Compound & Space group & Case & Theory & Remark & Result & lab value \\
\hline
GaTi$_3$C$_2$ MAX phase & - & for T = 300 K & DFT-r2SCAN & - & median free path (heat carriers) 34 nm; median speed (heat carriers) 4.0 km/s; median lifetime (heat carriers) 8.6 ps & - \\
P41212 Ti5Si4(001) on I-4 BPO4(100) & - & - & r²SCAN+rVV10 & - & shortest distance across 1.98 Å; interface dipole -1.93 eV & - \\
monoclinic In$_2$ScTe$_2$S$_2$ & Cm, #8 & - & DFT-r2SCAN & - & lowest optical phonon at the zone centre (negative if imaginary) 17.16 cm⁻¹ & - \\
MnPuO4(OH)2 & Cm & - & r²SCAN+U & - & energy of formation -1.78 eV/atom & - \\
Ir5Zn2GaB2 & P4/mbm & - & DFT-r2SCAN & - & quadrupole coupling size (Ga) 17.1 MHz; highest NQR line (Ga) 8.57 MHz; field gradient Vzz (B) 0.42 ×10²¹ V/m²; quadrupole coupling size (B) 0.408 MHz; highest NQR line (B) 0.205 MHz & - \\
diamond (001) contacted by Sc$_2$Pt & - & - & DFT-r2SCAN & - & interface energy 3.16 J/m² & - \\
orthorhombic Ti$_2$HgCaO$_6$ & Cmcm, #63 & - & r²SCANh & - & energy of formation -2.80 eV/atom & - \\
tetragonal ZnPbMg$_2$Se$_4$ & I$\bar{4}$2m, #121 & lattice fixed to that of Mg$_2$HgZnSe$_4$ & DFT-HSE06 & - & lowest optical phonon at the zone centre (negative if imaginary) 30.82 cm⁻¹ & - \\
tetragonal GaCuSiTe$_4$ & I$\bar{4}$, #82 & - & r²SCAN+rVV10 & - & volume 28.9 Å³/atom & - \\
C10H10Cl2Cr2N2O6 & P21/c & - & r²SCAN+rVV10 & - & mean Bader basin volume (N) 12.4 Å³; mean Bader basin volume (H) 4.7 Å³; mean Bader basin volume (Cr) 7.7 Å³; mean Bader basin volume (C) 10.3 Å³; mean Bader basin volume (O) 17.6 Å³; mean Bader basin volume (Cl) 30.7 Å³ & - \\
orthorhombic Sr$_2$Sb$_2$Se$_5$ & Ima2, #46 & - & r²SCAN+rVV10 & - & energy above hull 122 meV/atom; cohesive energy 3.66 eV/atom; density 4.83 g/cm³; formation energy with spin-orbit coupling -1.105 eV/atom & - \\
elpasolite cesium sodium yttrium fluoride & Fm$\bar{3}$m, #225 & p-type conduction & r²SCAN with spin–orbit coupling & The holes are so heavy that they may hop rather than move in bands, which the calculation assumes & Seebeck coefficient at 300 K (doping 1e+18 per cm³) 870 μV/K; Seebeck coefficient at 300 K (doping 1e+19 per cm³) 672 μV/K; Seebeck coefficient at 300 K (doping 1e+20 per cm³) 474 μV/K; Seebeck coefficient at 300 K (doping 1e+21 per cm³) 278 μV/K & - \\
orthorhombic Bi$_2$AgCa$_3$ & Pnma, #62 & - & r²SCAN+rVV10 & - & electrons per atom (filled shells, Ag 4d) 9.9; band centre from the valence band top (filled shells, Ag 4d) -5.50 eV; electrons per atom (filled shells, Bi 6s) 1.8; band centre from the valence band top (filled shells, Bi 6s) -11.12 eV; electrons per atom (filled shells, Bi 6p) 4.7; band centre from the valence band top (filled shells, Bi 6p) -2.40 eV & - \\
Cs3TaO2S2 & Imm2 & at 2 GPa & DFT-r2SCAN & - & lowest optical phonon at the zone centre (negative if imaginary) -72.29 cm⁻¹; mean electronic relative permittivity 3.164; long-wavelength refractive index (mean over directions) 1.779 & - \\
Mg2NiTa2O8 & C2/c & - & r²SCAN+U & - & mean phonon frequency (Mg) 338 cm-1; mean phonon frequency (Ni) 210 cm-1; mean phonon frequency (Ta) 182 cm-1; mean phonon frequency (O) 470 cm-1 & - \\
orthorhombic RbLiN$_2$H$_4$ & Pnma, #62 & - & r²SCAN+rVV10 & - & highest phonon frequency 3450 cm-1; mean phonon frequency 944 cm-1; Debye temperature of the mean phonon frequency 1811 K; widest phonon gap 1726 cm-1; zero point energy 175.6 meV/atom; isochoric specific heat at 298 K 0.952 J/(g K) & - \\
orthorhombic AuRb$_3$H$_4$ & Pmmn, #59 & - & DFT-r2SCAN & - & shear modulus 8.4 GPa; Young's modulus 21.9 GPa; Poisson ratio 0.30; density 4.51 g/cm³; hydrostatic bulk modulus 17.9 GPa; universal anisotropy index 2.7 & - \\
triclinic Cr$_2$ZnF$_{12}$ & P$\bar{1}$, #2 & - & r²SCAN+U+rVV10 & - & net moment 0.13 μB/atom & - \\
LiNbRuGe & F-43m & on the lattice of LiNbRuSi & DFT (LDA) & - & shear modulus (Hill average) 94.34 GPa; Young's modulus (Hill average) 247.6 GPa; elastic constant C11 294.0 GPa; elastic constant C12 182.7 GPa; elastic constant C44 134.4 GPa & - \\
monoclinic InSiTe$_3$ & C2/m, #12 & for T = 300 K & r²SCAN+rVV10 & - & lattice thermal conductivity 2.3 W/(m K); isotopically pure lattice thermal conductivity 2.3 W/(m K); lattice thermal conductivity in 100 nm grains 1.4 W/(m K); lattice thermal diffusivity 1.9 mm²/s; isochoric heat capacity 1.23 MJ/(m³ K); heat capacity weighted anharmonic linewidth percent of frequency 2.2 & InSiTe3 (P-3): thermal conductivity = 0.75 W/(m K) (polycrystal, 95% dense, 295 K, laser flash) \\
alpha-quartz silicon dioxide & P3$_2$21, #154 & carbon substituting for oxygen complexed with the lithium interstitial & PBE0 & C_O–Li_i(+1) is lower with its parts further apart & transition level above valence band (+1/0) 3.60 eV & - \\
tetragonal ferrous niobate & P4$_2$/mnm, #136 & - & DFT-HSE06 & - & calculated band gap 1.83 eV & FeNb2O6 (columbite, Pbcn): optical gap = 2.08 eV (Fe2+ to Nb5+ charge-transfer transition) \\
TaPdAu4 & C2/m & - & DFT-r2SCAN & - & reflectance (450 nm) 53 %; reflectance (550 nm) 48 %; reflectance (633 nm) 52 %; reflectance (650 nm) 53 % & - \\
cubic HgBaKSb & P$\bar{4}$3m, #215 & - & MS2 & doubtful: it includes the strain energy of another functional's geometry & energy relative to the F-43m order 12.36 meV/atom & - \\
monoclinic HfO2 & P21/c & S on O's site next to a vacancy of Hf & DFT-HSE06 & S_O–v_Hf can rearrange into a lower defect & metastable transition level above valence band (+3/+2) 0.41 eV; metastable transition level below conduction band (+3/+2) 5.28 eV; metastable transition level above valence band (+2/+1) 4.32 eV; metastable transition level below conduction band (+2/+1) 1.37 eV; metastable transition level above valence band (-1/-2) 2.93 eV; metastable transition level below conduction band (-1/-2) 2.76 eV & - \\
monoclinic CaSr$_3$Ba$_2$Te$_6$ & C2/m, #12 & - & r²SCAN+rVV10 shifted to the HSE06 gap & - & calculated onset above band gap 0.63 eV; onset of direct absorption at 10 per μm 3.10 eV; direct absorption at 589 nm 0.00 per μm; efficiency of an ideal solar cell 0.5 μm thick by direct absorption 5.3 % & - \\
trigonal ordered Mg$_{0.875}$Zn$_{0.125}$ & P3m1, #156 & neutral antisite magnesium on the zinc sublattice, 72-atom simulation cell & vdW-DF2 & - & density of states within about 0.4 eV of the Fermi level 0.372 states/eV per atom & - \\
cubic BN (100) on a tetragonal BaTiO$_3$ (100) substrate & - & - & r²SCAN+rVV10 with HSE06 band edges & - & valence offset (film less substrate) 1.42 eV; conduction offset (film less substrate) 3.93 eV & - \\
a-Er$_2$Si$_2$O$_7$ deposited on GaN & - & - & r²SCAN with hybrid band edges & a learned potential made the glass; 4f levels left out & hole barrier 1.436 eV & - \\
melilite-type Be$_2$Sm$_2$GeO$_7$ & - & - & DFT-r2SCAN & - & electron density of states mass 0.52 m_e; effective density of conduction states at 300 K 9.5e+18 per cm³; distance to the next conduction band 0.65 eV; hole mass 15 m_e; hole density of states mass 19 m_e; effective density of valence states at 300 K 2.1e+21 per cm³ & - \\
tetragonal AgZr$_5$ & P4/mmm, #123 & - & DFT-HSE06 & doubtful: it includes the strain energy of another functional's geometry & energy of formation 0.00 eV/atom & - \\
triclinic Ga$_2$ZnSeS$_3$ & P1, #1 & conduction-band electrons & r²SCAN with spin–orbit coupling & - & highest power factor over relaxation time (300 K) 3.1 ×10¹⁰ W/(m K² s); highest power factor over relaxation time (600 K) 11 ×10¹⁰ W/(m K² s); highest power factor over relaxation time (900 K) 24 ×10¹⁰ W/(m K² s) & - \\